Laboratory data

| composition | cell volume, lab-measured |
|---|---|
| PbS (galena, Fm-3m, Z = 4) | 207.5 Å³, or 25.93 Å³ per atom |
| CaFe2As2 (tetragonal ThCr2Si2-type, I4/mmm, Z = 2, powder X-ray diffraction) | 176.9 Å³, or 17.69 Å³ per atom |
| Rb2Mo15S19 (R-3c, hexagonal axes, Z = 6, diffraction) | 4336 Å³, or 20.07 Å³ per atom |
| CuGaS2 (chalcopyrite, I-42d, 16 atoms per cell) | 299.6 Å³, or 18.72 Å³ per atom |